Simulation summary

crystal, space group, functional, V/N [Å³/atom], expt.
CsZn₄As₂P, "P4/mmm, tetragonal", DFT-r2SCAN, 23, -
Pb₆SeSTe₄, "C2/m, monoclinic", GFN1-xTB (tight binding), 28, -
Sc₁₂Cu₅In, "Immm, orthorhombic", DFT-r2SCAN, 21, -
ordered Si₀.₅Ge₀.₁₂₅Sn₀.₃₇₅, "P2, monoclinic", DFT-HSE06, 25, -
Hf₂Co₂Zn, "P4/mbm, tetragonal", DFT-PBEsol, 15, -
AlB2-type zirconium boride, -, DFT-HSE06, 10, volume = 10.18 Å³/atom (diffraction)
Y4As3S, I4/mmm, DFT-r2SCAN, 24, -
V₃Se₂Te₄, "P3m1, trigonal", rev-vdW-DF2, 24, -
LiMg₂Ir₃Ni₃Ga₃, "Imm2, orthorhombic", DFT-r2SCAN, 13, -
ScZr4, Imma, DFT-r2SCAN, 23, -
IrSeBr, "P3m1, trigonal", r2SCAN+rVV10, 23, -
SnAsO4F, C2/m, DFT-r2SCAN, 14, -